{"compound": "orthorhombic RbCuZrS3", "space_group": "Cmcm", "method": "hybrid DFT (HSE06)", "calculated E_gap [eV]": 1.50, "lab value": "band gap = 1.44 eV (diffuse reflectance)"}
{"compound": "CaPm3Mn4O12", "space_group": "Pm", "method": "hybrid DFT (HSE06)", "remark": "4f levels left out", "calculated E_gap [eV]": 0.00}
{"compound": "tetragonal germanium ditelluride", "space_group": "I-42d", "system": "(110) slab, t_film = 10.3 Å", "method": "BEEF-vdW", "calculated E_gap [eV]": 0.38, "lab value": "GeTe2 (phase not stated): optical gap = 0.82 eV (film, annealed at 100 °C, partly crystallised, Tauc plot)"}
{"compound": "AgPu4O12", "space_group": "C2/m", "method": "hybrid DFT (HSE06)", "calculated E_gap [eV]": 1.15}
{"compound": "C13H13NOSe", "space_group": "P-1", "method": "hybrid DFT (HSE06)", "calculated E_gap [eV]": 3.19}
{"compound": "orthorhombic YGa", "space_group": "Cmcm", "method": "hybrid DFT (HSE06)", "calculated E_gap [eV]": 0.00}
{"compound": "trigonal Ba2Li6In", "space_group": "P-3m1", "system": "under uniaxial strain of -3% in the [0001] direction", "method": "DFT (r2SCAN)", "calculated E_gap [eV]": 0.00}